Computed values

Q: What does DFT-r2SCAN give for Y4CoSi2 [C2, monoclinic]?
A: The largest site-resolved magnetic moment is 1.55 Bohr magnetons, the μ_0M_s is 0.00 T, the Fermi-level spin polarization magnitude is 0.00 % and the ferromagnetic stabilization energy relative to the lowest competing magnetic order is -8 meV per magnetic atom.

Q: What does DFT-PBEsol give for Cr2Te3 [R-3]?
A: The mean density of states in a window of roughly ±0.2 eV centred on EF is 0.342 states/eV per atom, the electron spin polarization in an energy window around EF is 69.95 % and the maximum atom-resolved spin moment is 3.105 Bohr magnetons.
When Cr2Te3 (trigonal, Cr-deficient NiAs-type, P-31c) is measured, the ordered moment is 2.6 μB (for Cr, neutron diffraction).

Task: estimate the r2SCAN+rVV10 result for K3InNp2S6 [C2/m, monoclinic].
Answer: effective mass of electrons 0.33 m_e

Task: estimate the DFT-r2SCAN result for Cu2Au4AlSb [R-3m, rhombohedral].
Answer: 450 nm reflectance 61 %, 550 nm reflectance 70 %, 633 nm reflectance 75 % and 650 nm reflectance 75 %

Q: What does DFT-r2SCAN give for Ti9In3O2 [C2, monoclinic]?
A: The orbital-resolved DOS at EF for Ti 3d (eV⁻¹ per Ti atom) is 0.71, the orbital-resolved DOS at EF for In 5s (eV⁻¹ per In atom) is 0.005, the orbital-resolved DOS at EF for In 5p (eV⁻¹ per In atom) is 0.090 and the orbital-resolved DOS at EF for O 2p (eV⁻¹ per O atom) is 0.047.

Task: estimate the DFT (LDA) result for MgAl2SiO6 [P-3m1].
Answer: calculated minimum direct band gap 1.577 eV

Q: What does DFT-r2SCAN give for FeRuPtAl [F-43m, cubic]?
A: The 450 nm reflectance is 60 %, the 550 nm reflectance is 53 %, the 633 nm reflectance is 53 % and the 650 nm reflectance is 53 %.

Q: What does DFT-PBEsol give for AuPd [Pmmn] (remark: without LO-TO splitting)?
A: The ω_max(Γ) is 195 1/cm.

Task: estimate the RPA+ on HSE06's orbitals result for He migration by the interstitial mechanism in Si2N2O (orthorhombic, charge 0) (remark: this method missed its lab check).
Answer: barrier height for migration in the [0 0 1] direction 0.24 eV

Task: estimate the r2SCAN+rVV10 result for C10H19N2O5P [P-1, triclinic].
Answer: nearest-neighbour bond length d(H–O) 1.01 Å, nearest-neighbour bond length d(H–N) 1.03 Å, nearest-neighbour bond length d(C–H) 1.08 Å, nearest-neighbour bond length d(C–N) 1.31 Å, nearest-neighbour bond length d(C–O) 1.32 Å and nearest-neighbour bond length d(P–O) 1.51 Å

Q: What does DFT-r2SCAN give for LaFePdSi2 [I-4m2, tetragonal]?
A: The number of 5d electrons per lanthanum atom in filled states is 2.3, the mean energy of the filled lanthanum 5d states measured from the Fermi level is -2.69 eV, the number of 4f electrons per lanthanum atom in filled states is 0.2, the mean energy of the filled lanthanum 4f states measured from the Fermi level is -2.07 eV, the number of 3d electrons per iron atom in filled states is 6.7 and the mean energy of the filled iron 3d states measured from the Fermi level is -2.63 eV.

Q: What does DFT-r2SCAN give for alpha-quartz-type gallium orthoarsenate [P3_121, trigonal]?
A: The E_above_hull is 0.0 meV per atom, the cohesion energy is 4.50 eV atom⁻¹ and the volumetric mass density is 4.20 g cm⁻³.
In the lab, it shows a density of 4.2 g/cm³ (hexagonal, calculated from X-ray cell).